{"compound": "NaInTe2", "space_group": "I4/mcm", "method": "r²SCAN+rVV10", "net spin moment [μ_B/atom]": 0.0}
{"compound": "Sn3S5Se", "space_group": "R3", "system": "free-standing 2D crystal, 3L", "method": "rSCAN", "calculated electronic band gap [eV]": 1.5}
{"compound": "Li2Fe2(PO4)(P2O7)", "space_group": "Amm2", "method": "r²SCAN+U", "density [g cm⁻³]": 3.34, "ΔE vs. competing phases [meV/atom]": 33}
{"compound": "Pt4Pd", "space_group": "R-3m", "method": "EAM (force field)", "G_Hill [GPa]": 63.38, "aggregate Young's modulus Y (VRH) [GPa]": 176.6, "single-crystal elastic constant C11 [GPa]": 373.4, "single-crystal elastic constant C12 [GPa]": 234.9, "single-crystal elastic constant C13 [GPa]": 221.3, "single-crystal elastic constant C33 [GPa]": 369.9}
{"compound": "SrMnAsF", "space_group": "P4/nmm", "method": "r2SCAN", "largest local moment [μB]": 3.93, "μ_0M_s [T]": 0.00, "lowest energy among non-FM spin configurations, referenced to FM [meV per magnetic atom]": -479}
{"compound": "Ba2CrO4", "space_group": "Pnma", "method": "r²SCAN+U", "ΔHf [eV atom⁻¹]": -2.8}
{"compound": "Pd2Cu2Zn3Sn", "space_group": "Fmmm", "system": "wavelength: 800, thickness: 10", "method": "PBEsol", "smallest principal plasma frequency ħω_p [eV]": 7.08, "optical reflectivity at a wavelength of 800 nm [%]": 84, "localised surface plasmon Q factor (−ε1/ε2) for 800 nm light": 2.28, "perceptual lightness L*": 81, "a*": -1, "CIELAB b*": 14}
{"compound": "YThFe4Ge4", "space_group": "P4/mmm", "system": "double counting: fixed, kelvin: 600", "method": "PBEsol+DMFT at 600 K with a fixed double counting, paramagnetic", "Eg (DMFT, paramagnetic) [eV]": 0.0, "DMFT quasiparticle mass enhancement m*/mb": 1.4, "coefficient of the T-linear electronic heat capacity per formula unit in DMFT [mJ/(mol K²)]": 26.8, "maximum persistent local moment μ_loc (one Cartesian component, paramagnetic DMFT) [μB]": 0.4, "maximum instantaneous local moment along a single axis (DMFT) [μB]": 1.77}
{"compound": "BeCl2", "space_group": "Fdd2", "system": "spin-unpolarized", "method": "PBE", "cell volume per atom [A^3/atom]": 26, "experiment": "BeCl2 (Ibam): volume 22.58 Å³/atom (diffraction)"}
{"compound": "NaCl", "system": "under biaxial strain of +1.5% in the (001) plane", "method": "GW (G0W0 from PBE)", "calculated direct band gap [eV]": 7.985, "experiment": "unstrained NaCl (rock-salt, Fm-3m): band gap 8.5 eV (approximate)"}
{"compound": "matlockite-type BaFI", "space_group": "P4/nmm", "method": "PET-OMAD-S (machine-learned potential)", "cell volume per atom [A^3/atom]": 28, "experiment": "volume 28.74 Å³/atom (diffraction)"}
{"compound": "Ir3RhAl4", "space_group": "Im-3m", "method": "PBEsol", "G_Hill [GPa]": 115.0, "aggregate Young's modulus Y (VRH) [GPa]": 297.1, "highest Gamma-point phonon wavenumber of the calculated cell [1/cm]": 347.6, "ΔE_mix vs. Pm-3m IrAl and Pm-3m RhAl [meV/atom]": -2.044, "ν (Hill average)": 0.292, "longitudinal sound velocity vl (polycrystalline) [km s⁻¹]": 5.647}
{"compound": "MgNi3C", "space_group": "Pm-3m", "method": "r2SCAN", "density [g cm⁻³]": 6.51, "ΔE vs. competing phases [meV/atom]": 53, "crystal binding energy relative to isolated atoms [eV atom⁻¹]": 4.77, "DOS at the Fermi level [per eV per atom]": 0.96}
{"compound": "body-centered tetragonal In", "system": "under +3% shear between [001] and [100]", "method": "PBE", "remark": "doubtful: the k-mesh, or the interpolation on it, may be too coarse", "orientationally averaged unscreened plasma frequency [eV]": 10.79, "product of resistivity and electron mean free path, averaged over directions [10⁻¹⁶ Ω m²]": 6.929, "experiment": "unstrained In (I4/mmm): plasma energy 10.9 eV (unrestricted Drude plus two-Lorentz fit)"}
{"compound": "NaCuCl3", "space_group": "Pnma", "system": "double counting: following, kelvin: 600", "method": "PBEsol+DMFT at 600 K", "percentage of magnetic-ion-derived states at the poorer edge of the DMFT gap Eg, reported as 0 if Eg is zero or set by a wide band [%]": 0.0}
{"compound": "Cd3GaSb3", "space_group": "C2221", "method": "r²SCAN+rVV10", "density [g cm⁻³]": 6.29, "crystal binding energy relative to isolated atoms [eV atom⁻¹]": 2.15, "DOS at the Fermi level [per eV per atom]": 0.255}
{"compound": "InGaAl4N6", "space_group": "Cm", "system": "neutral missing Al atom (v_Al) (site 1 of 4), 24-site supercell", "method": "PBEsol", "total magnetization of the cell [μB]": 3, "highest spin moment of any atom [μB]": 0.479}
{"compound": "Ru2BeSi", "space_group": "Fm-3m", "method": "PBEsol", "logarithmic average phonon frequency ω_log [meV]": 22.3, "London magnetic penetration depth of the defect-free crystal [nm]": 29, "coherence length ξ of the defect-free superconductor [nm]": 1176, "λ⟨ω²⟩ [meV²]": 301}
{"compound": "Ag2CoTe2", "space_group": "Ibam", "system": "double counting: fixed, kelvin: 600", "method": "PBEsol+DMFT at 600 K with a fixed double counting", "percentage of magnetic-ion-derived states at the poorer edge of the DMFT gap Eg, reported as 0 if Eg is zero or set by a wide band [%]": 0.0}
{"compound": "D022 TiAl3", "method": "PBEsol", "cell volume per atom [A^3/atom]": 16}
{"compound": "BeNi2F9", "space_group": "P1", "system": "element: Ni", "method": "r²SCAN+U+V (U and V by linear response)", "highest r2SCAN+U+V on-site magnetic moment [μB]": 2.28}
{"compound": "Laves phase KBi2", "method": "r2SCAN", "density [g cm⁻³]": 7.03, "ΔE vs. competing phases [meV/atom]": -31, "crystal binding energy relative to isolated atoms [eV atom⁻¹]": 2.16, "DOS at the Fermi level [per eV per atom]": 0.39}
{"compound": "GdHf3H8", "space_group": "Pm-3m", "method": "r2SCAN", "shear modulus μ [GPa]": 20, "Young's modulus E [GPa]": 56}
{"compound": "Mg(BF4)I", "space_group": "P42/mbc", "method": "HSE06", "calculated electronic band gap [eV]": 5.4}